{"compound": "monoclinic Cu2CdGeTeS3", "space_group": "Cm, no. 8", "method": "r²SCAN", "mean phonon frequency (Cu) [cm-1]": 112, "mean phonon frequency (Cd) [cm-1]": 95, "mean phonon frequency (Ge) [cm-1]": 193, "mean phonon frequency (Te) [cm-1]": 122, "mean phonon frequency (S) [cm-1]": 256}
{"compound": "monoclinic Ca2V3O8", "space_group": "C2/m, no. 12", "method": "HSE", "remark": "the magnetic order is undecided", "net moment [μB per atom]": 0.23}
{"compound": "hexagonal La3Rh2Ga3", "space_group": "P-62m, no. 189", "method": "r²SCAN", "field gradient Vzz (Ga) [×10²¹ V/m²]": -8.62, "field gradient's asymmetry (Ga)": 0.18, "quadrupole coupling size (Ga) [MHz]": 35.6, "highest NQR line (Ga) [MHz]": 17.9}
{"compound": "monoclinic Cs3Bi7Se12", "space_group": "Cm, no. 8", "method": "r²SCAN", "density [g/cm³]": 6.26, "energy above competing phases [meV/atom]": 2, "cohesive energy [eV/atom]": 2.92}
{"compound": "Te-Ge-Sb glass (25 at.% Ge and 25 at.% Sb, balance Te)", "method": "r2SCAN+rVV10", "remark": "a learned potential made the glass", "harmonic heat capacity (500 K) [J/(g K)]": 0.220, "harmonic heat capacity (600 K) [J/(g K)]": 0.220}
{"compound": "3R-TaS2", "space_group": "R3m", "method": "optB88-vdW", "depth of a free layer's highest filled level below the vacuum's [eV]": 6.16, "step in the vacuum level across a free layer [eV]": 0.00, "calculated excess of a free layer's band gap over the crystal's [eV]": 0.00, "net moment of a free layer [μB per nm²]": 0, "exfoliation energy [meV/Å²]": 25.8}
{"compound": "monoclinic CaAu2F12", "space_group": "C2, no. 5", "method": "r2SCAN+rVV10", "bulk modulus [GPa]": 20}
{"compound": "rhombohedral Sb2Se3", "system": "electrons in the conduction band", "method": "r2SCAN + spin-orbit coupling", "remark": "The undoped crystal's own electrons and holes change the coefficient by 10 μV/K or more up to 10¹⁸ per cm³ at 300 K, up to 10¹⁹ at 600 K and up to 10¹⁹ at 900 K, and the second set's often at heavier doping and lower temperature too. Those values, of which some even have their sign reversed, hang on the gap, and on giving electrons and holes the same relaxation time. r2SCAN usually makes a gap too narrow. HSE06 gives these bands a gap of 0.19 eV", "Seebeck coefficient at 600 K (doping 1e+19 per cm³) [μV/K]": -161, "Seebeck coefficient at 600 K (doping 1e+20 per cm³) [μV/K]": -104}
{"compound": "Zr3GaCN", "space_group": "P-3m1", "method": "r²SCAN", "reflectance (450 nm) [%]": 50, "reflectance (550 nm) [%]": 55, "reflectance (633 nm) [%]": 53, "reflectance (650 nm) [%]": 53}
{"compound": "hexagonal BaLa3Se4", "space_group": "P6_3/mmc, no. 194", "method": "r2SCAN+rVV10", "band centre from the Fermi level (filled shells, Se 4p) [eV]": -4.22}
{"compound": "monoclinic Cs5AmO6", "space_group": "C2/m, no. 12", "method": "r²SCAN", "energy above hull [meV/atom]": 0.0, "cohesive energy [eV/atom]": 3.68, "density [g/cm³]": 5.90, "formation energy with spin-orbit coupling [eV/atom]": -1.873}
{"compound": "rhombohedral PbTiO3", "space_group": "R-3, no. 148", "method": "r2SCANh", "volume [Å³ per atom]": 16.5, "expt.": "PbTiO3 (P4mm): volume = 12.63 Å³/atom (diffraction)"}
{"compound": "RbPu2Br6", "space_group": "P-31m", "method": "r2SCAN+rVV10", "energy above hull [meV/atom]": 28, "cohesive energy [eV/atom]": 3.84, "density [g/cm³]": 4.95, "formation energy with spin-orbit coupling [eV/atom]": -1.881}
{"compound": "tetragonal Zr4RuRh", "space_group": "P4/mmm, no. 123", "system": "(110) facet, 9.3 Å thin film", "method": "r²SCAN", "surface energy [J/m²]": 1.77}
{"compound": "tetragonal Ni7ZnP2", "space_group": "I4/mmm, no. 139", "method": "r²SCAN", "colour CIELAB (L*)": 81, "colour CIELAB (a*)": 0.00, "colour CIELAB (b*)": 4, "colour CIELAB (C*)": 4}
{"compound": "monoclinic CoRhSb6", "space_group": "C2/m, no. 12", "method": "r²SCAN", "nearest neighbours (Co–Sb) [Å]": 2.53, "nearest neighbours (Rh–Sb) [Å]": 2.60}
{"compound": "HfZrSi4", "space_group": "Amm2", "method": "r²SCAN", "reflectance (450 nm) [%]": 52, "reflectance (550 nm) [%]": 53, "reflectance (633 nm) [%]": 53, "reflectance (650 nm) [%]": 53}
{"compound": "monoclinic BaAgBiTe3", "space_group": "P2_1/m, no. 11", "method": "GGA-PBEsol", "volume [Å³ per atom]": 33.3}
{"compound": "cubic Fr2RbAlCl6", "space_group": "Fm-3m, no. 225", "method": "r2SCAN+rVV10", "energy above hull [meV/atom]": 4, "density [g/cm³]": 4.09, "formation energy with spin-orbit coupling [eV/atom]": -2.178}
{"compound": "orthorhombic HgBeSe2", "space_group": "Pna2_1, no. 33", "system": "Se on the Hg site (SeHg), under the most favorable growth conditions for the defect", "method": "r2SCAN with HSE06 band edges", "formation energy with Fermi level in mid gap [eV]": 1.39}
{"compound": "rhombohedral YZnPO", "space_group": "R-3m, no. 166", "method": "HSE", "calculated least direct gap [eV]": 2.07, "density [g/cm³]": 5.07, "energy above competing phases [meV/atom]": -26}
{"compound": "monoclinic YWO4", "space_group": "C2, no. 5", "method": "r2SCAN+U", "gap slope with pressure [meV/GPa]": -5.2, "calculated gap slope with log volume [eV]": 0.83, "calculated least direct gap slope with log volume [eV]": 0.89, "log moment slope with log volume": 0.20, "hydrostatic bulk modulus [GPa]": 161}
{"compound": "triclinic C6H9ClCuN2O4", "space_group": "P-1, no. 2", "method": "r2SCAN+rVV10 shifted to the HSE06 gap", "onset of direct absorption at 1 per μm [eV]": 3.75, "calculated onset above band gap [eV]": 0.00, "onset of direct absorption at 10 per μm [eV]": 4.57, "direct absorption at 589 nm [per μm]": 0.00, "efficiency of an ideal solar cell 0.5 μm thick by direct absorption [%]": 0.3}
{"compound": "a-HfO2–Ru3Be interface", "method": "r2SCAN with HSE06 band edges", "remark": "a learned potential made the glass; doubtful", "hole barrier [eV]": 3.632}
{"compound": "tetragonal SrCu8P4", "space_group": "I4/m, no. 87", "method": "r²SCAN", "reflectance (450 nm) [%]": 42, "reflectance (550 nm) [%]": 41, "reflectance (633 nm) [%]": 38, "reflectance (650 nm) [%]": 38}
{"compound": "triclinic (NH4)2Mn(H2P2O7)2·2H2O", "space_group": "P-1, no. 2", "method": "r2SCAN+U+rVV10", "quadrupole coupling size (Mn) [MHz]": 17.5, "highest NQR line (Mn) [MHz]": 5.09}
{"compound": "triclinic RbAlUS4", "space_group": "P-1, no. 2", "method": "r2SCAN+rVV10", "electron mass (at 13° from b) [m_e]": 2.1, "electron mass (at 21° from a) [m_e]": 2.8}
{"compound": "rhombohedral Na4In3NpS8", "space_group": "R-3m, no. 166", "method": "r²SCAN", "magnetisation [T]": 0.13}
{"compound": "trigonal Pb2GeO6", "space_group": "P321, no. 150", "method": "HSE", "calculated least direct gap [eV]": 0.77, "calculated band gap with spin-orbit coupling [eV]": 0.80}
{"compound": "tilasite (CaMgAsO4F)", "system": "P-on-O substitution (PO) (3-fold site), dopant: P, 4.17%", "method": "r²SCAN", "net spin moment of the cell [μB]": 1, "largest spin moment on one atom [μB]": 0.402}
{"compound": "SrSnO3", "space_group": "R-3", "method": "r²SCAN", "net moment [μB per atom]": 0.00}
{"compound": "Sr2GeAsN", "space_group": "P21/m", "method": "r²SCAN", "energy above hull [meV/atom]": 103, "cohesive energy [eV/atom]": 3.91, "density [g/cm³]": 4.74}